First-principles data

formula, symmetry, case, experiment, method, remark, result
Np1 O10 P2 Zn2, "C2/m, monoclinic", -, -, r2SCAN+U, -, shortest P–O distance 1.53 Å; shortest Np–O distance 1.84 Å; shortest Zn–O distance 2.03 Å
Sc3Ni2Al, P4/mmm, -, -, PBEsol, -, softest optical mode frequency at q = 0 (negative if unstable) 107.1 1/cm
1T-NbS₂, "P3̄m1, trigonal", -1% [0001] uniaxial strain, -, GFN1-xTB (tight binding), doubtful: it relaxed to a cell whose proportions differ from the given one's by over 8%, atomic volume 15.3 Å³ per atom
Cl2 O7 Sm2 Ta2, "C2/m, monoclinic", temp. 600 K, -, r2SCAN, -, wavenumber below which vibrational modes carry 50% of the heat current 68 1/cm; wavenumber below which vibrational modes carry 90% of the heat current 306 1/cm
Cu2 La2 O11 Ra2 Ti2, "P4/mmm, tetragonal", -, -, r2SCAN+U, -, mean Bader atomic volume of radium 24.3 Å^3; mean Bader atomic volume of lanthanum 17.2 Å^3; mean Bader atomic volume of copper 10.4 Å^3; mean Bader atomic volume of titanium 6.7 Å^3; mean Bader atomic volume of oxygen 12.3 Å^3
Au1 Mn1 Zn6, "P4/mmm, tetragonal", -, -, LDA, -, density of states N(E) averaged over approximately EF ± 0.4 eV 0.368 states/eV per atom; spin polarisation near the Fermi level -22.84 %; maximum spin magnetic moment on a single atom 2.727 μ_B
Ba3 Ca2 Sr1 Te6, "C2/m, monoclinic", -, -, r2SCAN+rVV10 shifted to the HSE06 gap, -, nb(589 nm) 2.57; RI at 589 nm (vibration direction 49° from a) 2.57; principal refractive index at 589 nm (axis inclined 36° to c) 2.60
As4 Be1 Cd1 Sn2, "I4̄2m, tetragonal", -, -, r2SCAN+rVV10, -, F_vib including zero-point energy at 50 K 35 meV per atom; F_vib including zero-point energy at 100 K 30 meV per atom; F_vib including zero-point energy at 200 K 10 meV per atom; F_vib including zero-point energy at 298 K -20 meV per atom; F_vib including zero-point energy at 600 K -155 meV per atom; F_vib including zero-point energy at 1000 K -393 meV per atom
N1 Ni3 Sn1, "Pm3̄m, cubic", "(111) plane strained biaxially by +3%, remaining dimensions unchanged", -, BLYP, -, calculated band gap 0.00 eV
Ca1 Cu2 F6, "I4/mmm, tetragonal", -, -, r2SCAN, -, shortest Cu–F distance 1.84 Å; shortest Ca–F distance 2.45 Å
Ca1 Co2 Mg1 Si2, "P3̄m1, trigonal", external pressure of 6 GPa, -, PBEsol, -, total magnetic moment per atom 0.06 Bohr magnetons per atom
Na1 Sb1 Sn3 Te5, "R3m, rhombohedral", 121Sb Mössbauer spectroscopy, -, r2SCAN+rVV10, -, Sb IS vs. InSb -6.79 mm/s
As1 Pd8 Zn2, "Immm, orthorhombic", -, -, r2SCAN, -, "mean ε2 over 800–2500 nm (interband only, no Drude term) 43"
Cr1 O7 V2, "Pa3̄, cubic", -, -, r2SCAN+U, -, ρ 2.97 g/cm^3
Ca12AgZn6, Im-3, -, -, r2SCAN, -, compression modulus 25 GPa
Se4 Sn1 Zn2, "I4̄, tetragonal", -, -, r2SCAN+rVV10, -, elastic modulus c16 -0.4 GPa
Ru2Si3, Pbcn, -, -, r2SCAN+SOC, "The undoped crystal's own electrons and holes change the coefficient by 10 μV/K or more up to 10¹⁸ per cm³ at 900 K, and the second set's often at heavier doping and lower temperature too. Those values hang on the gap, and on giving electrons and holes the same relaxation time. HSE06 gives these bands a gap of 1.08 eV", 600 K conductivity-to-relaxation-time ratio (undoped) 0.0096 ×10¹⁸ per Ω m s; 900 K conductivity-to-relaxation-time ratio (undoped) 0.13 ×10¹⁸ per Ω m s
N2 Sc1 Zr1, "P4/mmm, tetragonal", -, -, r2SCAN, -, ρλ product along the least favorable axis 11.2 ×10⁻¹⁶ Ω m²
Ra3ThS7, Imm2, -, -, r2SCAN+rVV10, -, average electron effective mass 0.61 m_0
ordered Ga₀.₈Al₀.₂P₀.₆As₀.₄(112̄0) surface, "R3m, rhombohedral", film thickness 7.8 Å, -, HSE06, -, surface energy γ 0.78 J m⁻²
O2 Pd1 Rh1(101̄0) surface, "R3̄m, rhombohedral", film thickness 4.4 Å, "bulk O2 Pd1 Rh1 (R-3m): band gap 0 eV (metallic, no gap)", HISS, -, calculated band gap 0.00 eV
manganochromite (MnCr₂O₄), -, -, -, Boltzmann equation in r2SCAN+U, without scattering by spins, "ratio of κph along the most conductive direction to that along the least conductive (300 K, Boltzmann equation, r²SCAN+U) 1.00; smallest principal value of the lattice thermal conductivity tensor at 300 K from the Boltzmann transport equation with r²SCAN+U 35.90 W/(m K); average lattice thermal conductivity at 300 K (r2SCAN+U) 35.9 W/(m K)"
S2 Sr3 Te1, "P3̄m1, trigonal", -, -, PBEsol, -, softest optical mode frequency at q = 0 (negative if unstable) 76.90 1/cm; direction-averaged optical dielectric constant 5.469; lattice thermal conductivity (κxx + κyy + κzz)/3 at 300 K 3.956 W/(m K); lattice thermal conductivity perpendicular to the c axis at 300 K 3.823 W/(m K); lattice thermal conductivity in the c direction at 300 K 4.221 W/(m K); orientation-averaged phonon thermal conductivity at 300 K for isotopically pure material 4.001 W/(m K)
ordered W₀.₅Mo₀.₅SSe, "Pmn2₁, orthorhombic", "gallium-on-tungsten substitution, 1-in-4 replacement", -, r2SCAN, doubtful: it includes the strain energy of another functional's geometry, substitutional energy 4.11 eV